Formula & Space group & System & Functional & Result & observed \\
\hline
dolomite-type SrSn(BO$_{3}$)$_{2}$ & - & conduction electrons & r2SCAN + spin-orbit coupling & Seebeck coefficient at room temperature and a carrier concentration of 1e+18 cm⁻³ -442 uV/K; Seebeck coefficient at room temperature and a carrier concentration of 1e+19 cm⁻³ -249 uV/K; Seebeck coefficient at room temperature and a carrier concentration of 1e+20 cm⁻³ -91 uV/K; Seebeck coefficient at room temperature and a carrier concentration of 1e+21 cm⁻³ -28 uV/K & - \\
rhombohedral Na$_{3}$PO$_{3}$Se & R3c & - & hybrid DFT (HSE06) & theoretical smallest valence-to-conduction band separation at the same k-point 5.00 eV; theoretical band-gap energy (incl. SOC) 4.86 eV & - \\
orthorhombic MnPt$_{6}$Zn$_{5}$ & Cmmm & - & DFT (r2SCAN) & maximum spin moment within an atomic sphere 4.05 μ_B & - \\
SrNi4B & P6/mmm & - & DFT (r2SCAN) & hyperbolic window width 0.00 eV; absorptive part ε$_{2}$ of the interband dielectric function averaged from 800 to 2500 nm 38 & - \\
orthorhombic SrNiZn$_{2}$ & Cmcm & - & DFT (r2SCAN) & hyperbolic window width 0.00 eV; absorptive part ε$_{2}$ of the interband dielectric function averaged from 800 to 2500 nm 30 & - \\
trigonal ZrV$_{2}$Se$_{6}$ & P$\bar{3}$1m & - & PBEsol+SOC & magnetic moment per atom 0.25 μB per atom & - \\
Y3FeGa3Sn2 & P-62m & - & DFT (r2SCAN) & average QTAIM atomic volume of Y 16.7 Å3; average QTAIM atomic volume of Fe 17.6 Å3; average QTAIM atomic volume of Ga 20.7 Å3; average QTAIM atomic volume of Sn 32.9 Å3 & - \\
monoclinic Ba$_{2}$Au$_{6}$ZnBi & C2/m & - & DFT (r2SCAN) & density of states at the Fermi level with spin-orbit coupling 0.34 per eV per atom & - \\
cubic Pd$_{3}$Cu$_{5}$ & Im$\bar{3}$m & - & DFT (r2SCAN) & magnetic moment per atom 0.00 μB per atom & - \\
rhombohedral Rb$_{4}$NaCe$_{3}$O$_{8}$ & R$\bar{3}$m & - & r2SCAN+U & V$_{zz}$(Na) 1.01 ×10²¹ V/m²; electric field gradient asymmetry η at the sodium nucleus 0.00; magnitude of the Na quadrupole coupling constant 2.54 MHz; max. NQR freq. (Na) 1.27 MHz & - \\
orthorhombic Y$_{3}$O$_{2}$F$_{5}$ & Pnma & temp. 600 K & DFT (r2SCAN) & frequency at which the normalised accumulated lattice thermal conductivity reaches 50% 72 cm-1; frequency at which the normalised accumulated lattice thermal conductivity reaches 90% 201 cm-1 & - \\
hexagonal VPd$_{3}$ & P6$_{3}$/mmc & - & DFT (LDA) & DOS within ~0.2 eV of E$_{F}$ 0.934 states/eV per atom; G$_{Hill}$ 76.80 GPa; Young's modulus (Voigt–Reuss–Hill average) 207.7 GPa; maximum atom-resolved spin moment 0.811 μ_B; ν (Hill average) 0.352; v$_{L}$ (polycrystal) 5.476 km s⁻¹ & VPd3 (I4/mmm): shear modulus 75.5 GPa (ultrasonic sound velocities at 10 MHz), longitudinal speed of sound 5.137 km/s (polycrystal, ultrasonic) \\